monoclinic SrPuH2Cl8 (space group No. 12) by r²SCAN+rVV10 => saturation magnetisation μ_0M_s 0.14 T
orthorhombic ScZrSe2 (space group No. 44) by r2SCAN => saturation magnetisation μ_0M_s 0.11 T, electron spin polarisation at ε_F 13 %
Ce6PaS12 (space group R-3) by r²SCAN+rVV10 => saturation magnetisation μ_0M_s 0.12 T, electron spin polarisation at ε_F 100 %
monoclinic BaAgMnSe3 (space group No. 11) by r2SCAN => saturation magnetisation μ_0M_s 0.31 T, electron spin polarisation at ε_F 96 %
monoclinic BaCd2CoF8 (space group No. 10) by r²SCAN+U => saturation magnetisation μ_0M_s 0.19 T
rhombohedral Cs3NpPu3Te8 (space group No. 166) by r²SCAN+rVV10 => saturation magnetisation μ_0M_s 0.33 T
tetragonal BaU4O10 (space group No. 139) by r²SCAN+U => saturation magnetisation μ_0M_s 0.33 T, electron spin polarisation at ε_F 100 %
tetragonal Mn2Ni3IrGa2 (space group No. 115) by r2SCAN => saturation magnetisation μ_0M_s 1.11 T, electron spin polarisation at ε_F -23 %
tetragonal Th4AmO10 (space group No. 139) by r2SCAN => saturation magnetisation μ_0M_s 0.27 T, electron spin polarisation at ε_F 100 %
monoclinic RbSrMnCl5 (space group No. 15) by r²SCAN+U+rVV10 => saturation magnetisation μ_0M_s 0.23 T
Sr2NiRh4Sb3 (space group P-4m2) by r2SCAN => saturation magnetisation μ_0M_s 0.063 T, electron spin polarisation at ε_F -1 %
tetragonal Fe3Pd4Cu (space group No. 139) by r2SCAN => saturation magnetisation μ_0M_s 1.19 T, electron spin polarisation at ε_F -62 %
hexagonal MnNb4S8 (space group No. 194) by r2SCAN => saturation magnetisation μ_0M_s 0.18 T, electron spin polarisation at ε_F 31 %; vs experiment: net moment = 0.323 μB/atom (at 2 K, by magnetometry, on a single crystal)
monoclinic CeBrCl2 (space group No. 11) by r²SCAN+U => saturation magnetisation μ_0M_s 0.10 T
tetragonal La2Ni3IrAs4 (space group No. 115) by r2SCAN => saturation magnetisation μ_0M_s 0.083 T, electron spin polarisation at ε_F 18 %
orthorhombic Cu3Mn4O12 (space group No. 71) by r²SCAN+U => saturation magnetisation μ_0M_s 0.063 T, electron spin polarisation at ε_F 67 %